First-principles data

Within r2SCAN+rVV10, Br4FRb5 (No. 79) is found to have a calculated direct gap Eg^dir of 4.78 eV.

Within r2SCAN meta-GGA, γ-ClCu is found to have a calculated direct gap Eg^dir of 0.97 eV. In experiments on it, the band gap is 3.43 eV (zincblende, direct, Gamma6-Gamma7).

Within r2SCAN meta-GGA, In7IrVO8 (F-43m) is found to have a calculated direct gap Eg^dir of 0.23 eV and a calculated Eg (with SOC) of 0.20 eV.

Within HSE06 hybrid DFT, Rb3Mg2SnF9 (P-3m1) is found to have a calculated direct gap Eg^dir of 5.65 eV, a calculated Eg (with SOC) of 5.46 eV and a calculated lowest direct energy gap with spin–orbit effects of 5.59 eV.

InRbS2 (No. 15) was studied in HSE06 hybrid DFT, where its calculated direct gap Eg^dir equals 3.28 eV and its calculated Eg (with SOC) equals 3.26 eV.

AgO8Se2Y (No. 148) was studied in HSE06 hybrid DFT, where its calculated direct gap Eg^dir equals 4.94 eV and its calculated Eg (with SOC) equals 4.66 eV.

Within r2SCAN+U, F6Mn2Ni (No. 146) is found to have a calculated direct gap Eg^dir of 3.99 eV.

Within HSE06 hybrid DFT, AgS2 (No. 14) is found to have a calculated direct gap Eg^dir of 2.15 eV.

Within HSE06 hybrid DFT, B1 OSr is found to have a calculated direct gap Eg^dir of 4.89 eV and a calculated Eg (with SOC) of 4.77 eV. As measured, it has a smallest direct gap of 5.79 eV (NaCl type, single crystal, 2 K, direct gap at X point) and a band gap of 5.8 eV.

RbInP2Se6 (P-1) was studied in r2SCAN+rVV10, where its calculated direct gap Eg^dir equals 1.96 eV.

Within HSE06 hybrid DFT, BiCs5P2Sn (No. 14) is found to have a calculated direct gap Eg^dir of 1.20 eV and a calculated Eg (with SOC) of 0.85 eV.

Within GW (G0W0@HSE06), B4DyMo (No. 55) (remark: 4f levels left out) is found to have a calculated direct gap Eg^dir of 0.57 eV, a quasiparticle weight at the valence band maximum of 0.77 and a renormalisation factor Z at the conduction-band minimum of 0.79.

CaV2O6 (C2/m) was studied in RPBE (remark: it relaxed far from the starting structure), where its calculated direct gap Eg^dir equals 2.81 eV.

Within HSE06 hybrid DFT, AuCrO2 (No. 166) is found to have a calculated direct gap Eg^dir of 2.78 eV and a calculated Eg (with SOC) of 2.13 eV.

Cs4Ga2S5 (No. 2) was studied in r2SCAN+rVV10, where its calculated direct gap Eg^dir equals 3.32 eV.

ordered Rb0.5K0.5SbS2 (No. 5) was studied in r2SCAN+rVV10, where its calculated direct gap Eg^dir equals 1.87 eV and its calculated Eg (with SOC) equals 1.76 eV.

Within HSE06 hybrid DFT, Ag2AuInBr6 (R3) is found to have a calculated direct gap Eg^dir of 2.20 eV, a calculated Eg (with SOC) of 2.05 eV and a calculated lowest direct energy gap with spin–orbit effects of 2.13 eV.

Within HSE06 hybrid DFT, SnCl2·2H2O (P21/c) is found to have a calculated direct gap Eg^dir of 4.87 eV, a calculated Eg (with SOC) of 4.74 eV and a calculated lowest direct energy gap with spin–orbit effects of 4.83 eV.

ZrGeTe3Se (Cmc21) was studied in r2SCAN+rVV10, where its calculated direct gap Eg^dir equals 0.41 eV and its calculated Eg (with SOC) equals 0.27 eV.

Within HSE06 hybrid DFT, InS6Sm3 (No. 58) (remark: 4f levels left out) is found to have a calculated direct gap Eg^dir of 1.75 eV.

Within HISS, greenockite (CdS) (on the r2SCAN+rVV10 structure) is found to have a calculated direct gap Eg^dir of 2.70 eV. As measured, it has a band gap of 2.4 eV (295 K).

CdInKSe3 (No. 9) was studied in HSE06 hybrid DFT, where its calculated direct gap Eg^dir equals 2.29 eV.

Hg3Te2Cl2 (I213) was studied in HSE06 hybrid DFT, where its calculated direct gap Eg^dir equals 2.87 eV. Measurements on it find a smallest direct gap of 2.82 eV (295 K, absorption edge).

AsIrO4 (No. 109) was studied in HSE06 hybrid DFT, where its calculated direct gap Eg^dir equals 0.61 eV, its calculated Eg (with SOC) equals 0.46 eV and its calculated lowest direct energy gap with spin–orbit effects equals 0.62 eV.

Within evGW0, trirutile O6Sb2Zn (on the r2SCAN structure) is found to have a calculated direct gap Eg^dir of 3.55 eV. When it is measured, the band gap is 3.31 eV (single crystal, 295 K, UV-vis absorption edge).

S4Y2Zn (No. 227) was studied in HSE06 hybrid DFT, where its calculated direct gap Eg^dir equals 1.64 eV and its calculated Eg (with SOC) equals 1.61 eV.

Within HSE06 hybrid DFT, ordered Hg0.2Cd0.8Se (No. 156) is found to have a calculated direct gap Eg^dir of 0.94 eV, a calculated Eg (with SOC) of 0.82 eV and a calculated lowest direct energy gap with spin–orbit effects of 0.82 eV.

Within HSE06 hybrid DFT, MnGe2O6 (Pnnm) is found to have a calculated direct gap Eg^dir of 2.98 eV, a calculated Eg (with SOC) of 2.97 eV, a crystal density of 5.92 g/cc and an energy relative to the most stable decomposition products of 0 meV atom⁻¹.

Al2NiO4 (No. 91) was studied in HSE06 hybrid DFT, where its calculated direct gap Eg^dir equals 5.61 eV.

Cs2Mo3O10 (No. 15) was studied in HSE06 hybrid DFT, where its calculated direct gap Eg^dir equals 5.01 eV and its calculated Eg (with SOC) equals 4.93 eV.

Within HSE06 hybrid DFT, ordered Mg0.2Hg0.8S (No. 119) is found to have a calculated direct gap Eg^dir of 0.96 eV, a calculated Eg (with SOC) of 0.93 eV and a calculated lowest direct energy gap with spin–orbit effects of 0.93 eV.

C3H10Cl2N2Pd (No. 57) was studied in HSE06 hybrid DFT, where its calculated direct gap Eg^dir equals 3.28 eV and its calculated Eg (with SOC) equals 3.26 eV.